## nickel sulphide (NiS) [P42/m]
r2SCAN results
calculated energy gap: 0.00 eV
lab value: NiS (hexagonal NiAs-type, low-temperature phase, P63/mmc): band gap = 0.15 eV (single crystal, optical reflectivity)

## vanadium hemicarbide (V2C) [P-3m1], for T = 300 K
r2SCAN results
frequency at 50% cumulative lattice thermal conductivity: 198 cm-1
frequency at 90% cumulative lattice thermal conductivity: 264 cm-1

## AlPbO3 [P-31m], ε_[11-20] = -0.5%, uniaxial
HSE12 results
calculated energy gap: 1.84 eV

## Ba3SbO [Pm-3m]
r2SCAN+rVV10 results
DOS at the Fermi level: 0.51 per eV per atom